Crystal, Symmetry, measured, Method, Remark, Result
BaSn(AsO₄)₂, P3̄, -, r²SCAN, -, gap slope with pressure 26.4 meV/GPa; calculated gap slope with log volume -1.24 eV; calculated least direct gap slope with log volume -0.70 eV; hydrostatic bulk modulus 46.9 GPa
Pd3P2S8, P-3m1, "bulk modulus = 17 GPa (powder, synchrotron XRD in a diamond anvil cell)", r2SCAN+rVV10, -, gap slope with pressure -53.4 meV/GPa; calculated gap slope with log volume 1.01 eV; calculated least direct gap slope with log volume 0.33 eV; hydrostatic bulk modulus 18.9 GPa
Sm₂MgIrO₆, P2₁/c, -, r²SCAN, 4f levels left out; 4f moments left out, gap slope with pressure -4.0 meV/GPa; calculated gap slope with log volume 0.71 eV; calculated least direct gap slope with log volume 0.65 eV; log moment slope with log volume 0.34; hydrostatic bulk modulus 179 GPa
Ca(NH3)(H5BN)2, P21/c, -, r2SCAN+rVV10, -, gap slope with pressure 81.4 meV/GPa; calculated gap slope with log volume -1.31 eV; calculated least direct gap slope with log volume 0.91 eV; hydrostatic bulk modulus 16.2 GPa
Bi₃ScO₆, R3̄, -, r²SCAN, -, gap slope with pressure -40.8 meV/GPa; calculated gap slope with log volume 3.04 eV; calculated least direct gap slope with log volume 1.75 eV; hydrostatic bulk modulus 74.5 GPa
BaLaAgTeSe₂, Cmcm, -, r2SCAN+rVV10, -, gap slope with pressure 4.8 meV/GPa; calculated gap slope with log volume -0.17 eV; calculated least direct gap slope with log volume -0.82 eV; hydrostatic bulk modulus 35.5 GPa
Ho(CH₃ON)₂(HCO₂)₃, C2, -, r²SCAN, 4f levels left out, gap slope with pressure 22.8 meV/GPa; calculated gap slope with log volume -0.87 eV; calculated least direct gap slope with log volume -0.67 eV; hydrostatic bulk modulus 38.3 GPa
BaMo₃O₁₀, P2₁/c, -, r²SCAN, -, gap slope with pressure -5.9 meV/GPa; calculated gap slope with log volume 0.25 eV; calculated least direct gap slope with log volume -0.21 eV; hydrostatic bulk modulus 42.7 GPa
Y₃MnO₆, Cmc2₁, -, r2SCAN+U, -, gap slope with pressure 10.2 meV/GPa; calculated gap slope with log volume -1.51 eV; calculated least direct gap slope with log volume -2.04 eV; log moment slope with log volume 0.19; hydrostatic bulk modulus 149 GPa
CaLa₂RhO₆, P2₁/c, -, r²SCAN, -, gap slope with pressure -6.9 meV/GPa; calculated gap slope with log volume 1.03 eV; calculated least direct gap slope with log volume 1.06 eV; log moment slope with log volume 0.14; hydrostatic bulk modulus 149 GPa
GaTeSe₂, P1, -, r2SCAN+rVV10, -, gap slope with pressure -195 meV/GPa; calculated gap slope with log volume 3.43 eV; calculated least direct gap slope with log volume 3.15 eV; hydrostatic bulk modulus 17.6 GPa
BaCO₃, R3m, BaCO3 (Pnma): bulk modulus = 50.4 GPa (high-pressure X-ray diffraction), r²SCAN, -, gap slope with pressure 117 meV/GPa; calculated gap slope with log volume -4.22 eV; calculated least direct gap slope with log volume -5.20 eV; hydrostatic bulk modulus 36.1 GPa
RbLaS₂, R3̄m, -, r2SCAN+rVV10, -, gap slope with pressure -35.1 meV/GPa; calculated gap slope with log volume 1.47 eV; calculated least direct gap slope with log volume 2.06 eV; hydrostatic bulk modulus 41.9 GPa
RbAsSe2, C2/c, -, r2SCAN+rVV10, -, gap slope with pressure -25.4 meV/GPa; calculated gap slope with log volume 0.40 eV; calculated least direct gap slope with log volume 0.50 eV; hydrostatic bulk modulus 15.8 GPa
stannite-type Cu₂ZnSiS₄, -, -, r²SCAN, -, gap slope with pressure 58.0 meV/GPa; calculated gap slope with log volume -5.12 eV; calculated least direct gap slope with log volume -5.12 eV; hydrostatic bulk modulus 88.4 GPa
CuCoAlO₄, P4₁22, -, r2SCAN+U, -, gap slope with pressure -2.8 meV/GPa; calculated gap slope with log volume 0.54 eV; calculated least direct gap slope with log volume 0.50 eV; log moment slope with log volume 0.26; hydrostatic bulk modulus 198 GPa
Sr₆Sn₂NF, Fm3̄m, -, r2SCAN+rVV10, -, gap slope with pressure -40.0 meV/GPa; calculated gap slope with log volume 1.71 eV; calculated least direct gap slope with log volume 1.71 eV; hydrostatic bulk modulus 42.8 GPa
EuMgNiH₄, P2₁3, -, r²SCAN, -, gap slope with pressure -20.9 meV/GPa; calculated gap slope with log volume 1.14 eV; calculated least direct gap slope with log volume 1.03 eV; log moment slope with log volume 0.04; hydrostatic bulk modulus 54.4 GPa
RhF3, Fd-3m, -, r²SCAN, -, gap slope with pressure 88.1 meV/GPa; calculated gap slope with log volume -4.41 eV; calculated least direct gap slope with log volume -4.49 eV; hydrostatic bulk modulus 50.1 GPa
HfSnS₄, P2/m, -, r2SCAN+rVV10, -, gap slope with pressure -156 meV/GPa; calculated gap slope with log volume 4.08 eV; calculated least direct gap slope with log volume 3.15 eV; hydrostatic bulk modulus 26.1 GPa
C₁₂H₁₂N₄, P2₁/c, -, r2SCAN+rVV10, -, gap slope with pressure -26.1 meV/GPa; calculated gap slope with log volume 0.35 eV; calculated least direct gap slope with log volume 0.26 eV; hydrostatic bulk modulus 13.5 GPa
SrRuF₆, C2, -, r²SCAN, -, gap slope with pressure 1.4 meV/GPa; calculated gap slope with log volume -0.06 eV; calculated least direct gap slope with log volume -0.07 eV; log moment slope with log volume 0.03; hydrostatic bulk modulus 41.0 GPa
rhodochrosite (MnCO₃), -, bulk modulus = 107 GPa, r2SCAN+U, -, gap slope with pressure -37.1 meV/GPa; calculated gap slope with log volume 3.90 eV; calculated least direct gap slope with log volume 5.70 eV; log moment slope with log volume 0.08; hydrostatic bulk modulus 105 GPa
Cu₂O, Cmcm, Cu2O (Pn-3m): bulk modulus = 105 GPa, r²SCAN, -, gap slope with pressure 1.1 meV/GPa; calculated gap slope with log volume -0.07 eV; hydrostatic bulk modulus 62.7 GPa